For silicon, the electron affinity is 1.39 eV. The element hafnium has an electron affinity of 0.18 eV. The measured electron affinity of tungsten is 0.82 eV. The electron affinity of helium is not positive, as its atom forms no stable anion. The electron affinity of the iron atom is 0.15 eV. Cadmium has no positive electron affinity: its atomic anion is unbound.